{"compound": "VPt3", "space_group": "Pm-3m", "method": "PET-OMat-S (machine-learned potential)", "lowest optical phonon at the zone centre (negative if imaginary) [cm⁻¹]": 104.5}
{"compound": "dihafnium silicide", "space_group": "I4/mcm", "system": "+2.4% (001) biaxial strain, out-of-plane dimension fixed", "method": "BEEF-vdW", "lowest optical phonon at the zone centre (negative if imaginary) [cm⁻¹]": 101.2}
{"compound": "Sc2 Se3 Te1", "space_group": "P1", "system": "-4.5% (010) biaxial strain, out-of-plane dimension fixed", "method": "PET-OMat-S (machine-learned potential)", "lowest optical phonon at the zone centre (negative if imaginary) [cm⁻¹]": 34.94}
{"compound": "C1 In1 Ti2 Y1", "space_group": "P4/mmm", "method": "PET-OMat-S (machine-learned potential)", "lowest optical phonon at the zone centre (negative if imaginary) [cm⁻¹]": 81.71}
{"compound": "Cd1 Mg1 Sc8 Zr2", "space_group": "I4/mmm", "system": "(110) in-plane biaxial strain of +0.8%", "method": "DFT-PBEsol", "lowest optical phonon at the zone centre (negative if imaginary) [cm⁻¹]": 68.90}
{"compound": "Cu2 Eu2 Ge1 Si1", "space_group": "P-6m2", "system": "at the lattice parameters of Ca2Cu2SiGe", "method": "DFT-HSE06", "remark": "doubtful: it relaxed to a cell whose proportions differ from the given one's by over 8%", "lowest optical phonon at the zone centre (negative if imaginary) [cm⁻¹]": 77.10}
{"compound": "uranium trisilicide", "space_group": "Pm-3m", "system": "(001) in-plane biaxial strain of +1%", "method": "DFT-PBEsol", "lowest optical phonon at the zone centre (negative if imaginary) [cm⁻¹]": 180.5}
{"compound": "cubic lithium zinc antimonide", "method": "PET-OMAD-S (machine-learned potential)", "lowest optical phonon at the zone centre (negative if imaginary) [cm⁻¹]": 152.3}
{"compound": "Pb6 S5 Te1", "space_group": "C2/m", "method": "DFT-PBEsol", "lowest optical phonon at the zone centre (negative if imaginary) [cm⁻¹]": 13.15}
{"compound": "Cd2 S1 Se3 Sn2", "space_group": "Pmm2", "system": "at the lattice parameters of Pb2Sn2SSe3", "method": "MACE-MPA-0 (machine-learned potential)", "lowest optical phonon at the zone centre (negative if imaginary) [cm⁻¹]": -127.5}
{"compound": "Au1 In1 Pd4", "space_group": "C2/m", "method": "PET-MAD-S 1.6 (machine-learned potential)", "lowest optical phonon at the zone centre (negative if imaginary) [cm⁻¹]": 91.94}
{"compound": "C1 S2 Y4", "space_group": "Cmmm", "method": "SevenNet-l3i5 (machine-learned potential)", "lowest optical phonon at the zone centre (negative if imaginary) [cm⁻¹]": 94.62}
{"compound": "Fe3 Ga1", "space_group": "Immm", "system": "+1% strain applied along the [010] axis", "method": "DFT-PBEsol", "lowest optical phonon at the zone centre (negative if imaginary) [cm⁻¹]": 131.7}
{"compound": "niobium iron antimonide", "space_group": "F-43m", "system": "(001) in-plane biaxial strain of -1%", "method": "DFT-PBEsol", "lowest optical phonon at the zone centre (negative if imaginary) [cm⁻¹]": 206.2, "mean lattice thermal conductivity at 300 K [W/(m K)]": 29.52, "lattice thermal conductivity across the c axis at 300 K [W/(m K)]": 29.95, "lattice thermal conductivity along the c axis at 300 K [W/(m K)]": 28.65, "mean lattice thermal conductivity at 300 K with a single isotope of each element [W/(m K)]": 29.80, "experiment": "unstrained NbFeSb (F-43m): thermal conductivity = 14 W/(m K) (polycrystal, 295 K, laser flash), thermal conductivity = 17 W/(m K) (polycrystal, 295 K)"}
{"compound": "Br5 Fr1 K4", "space_group": "Immm", "system": "+1.2% strain applied along the [010] axis", "method": "DFT-r2SCAN", "lowest optical phonon at the zone centre (negative if imaginary) [cm⁻¹]": 26.09, "mean electronic relative permittivity": 2.456, "long-wavelength refractive index (mean over directions)": 1.567}
{"compound": "Ag2 K1 Rb1 Se2", "space_group": "P-3m1", "method": "DFT-r2SCAN", "lowest optical phonon at the zone centre (negative if imaginary) [cm⁻¹]": 45.07}